Calculated properties

- Ba2AmTiO6 [#225]: r²SCAN net moment 0.00 μB/atom
- ZnCr2Se4 [Fd-3m]: revPBE net moment 0.86 μB/atom; vs measured: saturation moment per atom = 0.82 μB (spinel, in a saturating field, 5 K, magnetometry)
- LaAlF6 [R-3]: r²SCAN net moment 0.00 μB/atom
- MnS6F2 [#12], spins alternating (110) planes: rev-vdW-DF2 net moment 0.00 μB/atom
- CaTi2O4-type magnesium chromite: r2SCAN+U (remark: in its own antiferromagnetic order) net moment 0.00 μB/atom
- Tl3V2Br9 [#194]: r2SCAN+U+rVV10 net moment 0.00 μB/atom
- CoZn3 [#194]: r²SCAN net moment 0.00 μB/atom
- CrCu3 [#221]: HSE06 (remark: not the ground state) net moment 1.15 μB/atom